Q: What does DD-PBE0 give for α-AgGaO2 (R-3m) (+4.5% shear strain between [11-20] and [0001])?
A: The calculated min. direct gap is 3.520 eV.
Experimentally, unstrained AgGaO2 (Pna21) has a band gap of 2.19 eV (powder).

Q: What does optPBE-vdW give for trigonal Ga2In2PSb3 (No. 156)?
A: The volume per atom is 31.3 Å^3/atom.

Task: estimate the r2SCAN meta-GGA result for Eu-151 Moessbauer spectrometry of triclinic EuLiP3O9 (No. 2).
Answer: Eu isomer shift relative to EuF3 -15.0 mm/s, quadrupole coupling eQV_zz at the Eu site 20.63 mm/s, europium electric field gradient (V_zz) 16.4 ×10²¹ V/m² and Eu quadrupolar asymmetry parameter η_Q 0.18

Task: estimate the r2SCAN+rVV10 result for rhombohedral YHo3Na4Se8 (No. 166).
Answer: convex hull distance ΔE_hull 0.0 meV per atom and volumetric mass density 5.46 g/cm^3